Calculated properties

| Compound | Symmetry | Case | measured | Functional | Remark | top zone-centre optical mode [cm-1] |
|---|---|---|---|---|---|---|
| rhombohedral barium titanium oxide | R3m | - | highest zone-centre phonon = 522 cm⁻¹ (single crystal, Raman scattering) | hybrid DFT (HSE06) | without LO-TO splitting | 560 |
| β-brass (CuZn) | - | ε_biax = +1% in the (111) plane | - | DFT (r2SCAN) | without LO-TO splitting | 212 |
| Mg2SnSSe2 | I4mm | - | - | DFT (PBEsol) | without LO-TO splitting | 262 |
| wurtzite zinc(II) oxide | - | ε_biax = -0.8% in the (0001) plane | unstrained ZnO (P63mc): highest zone-centre phonon = 551.7 cm⁻¹ (single crystal, 10 K, inelastic neutron scattering) | DFT (PBEsol) | without LO-TO splitting | 540 |
| cubic perovskite caesium cadmium fluoride | - | - | - | DFT (PBEsol) | without LO-TO splitting | 381 |
| pyrite-type rhodium diselenide | - | - | - | PET-OMAD-S (machine-learned potential) | without LO-TO splitting | 220 |
| RuPtAgGa | F-43m | - | - | rVV10 | without LO-TO splitting | 198 |
| cubic ReO3 | Pm-3m | at 10 GPa | - | SevenNet-0 (machine-learned potential) | without LO-TO splitting | 671 |
| TaRhW2 | P4/mmm | - | - | PET-OMat-S (machine-learned potential) | without LO-TO splitting | 222 |
| LiPO3 | Ama2 | - | - | r²SCAN+rVV10 | without LO-TO splitting | 1267 |
| magnesium germanium nitride | P3m1 | - | - | PBE+D3 | without LO-TO splitting | 808 |
| titania | P3221 | - | TiO2 (rutile, P42/mnm): highest zone-centre phonon = 826 cm⁻¹ (Raman) | DFT (PBE) | without LO-TO splitting | 953 |
| fluorite-type lanthanum dihydride | - | ε_biax = +1% in the (001) plane | - | DFT (PBE) | without LO-TO splitting | 927 |
| Al4P3As | P-4m2 | - | - | DFT (PBEsol) | without LO-TO splitting | 457 |
| Ga2AlP3 | I-4m2 | - | - | GFN1-xTB (tight binding) | without LO-TO splitting | 385 |
| GaAl3As4 | P-4m2 | - | - | PET-OMAD-S (machine-learned potential) | without LO-TO splitting | 380 |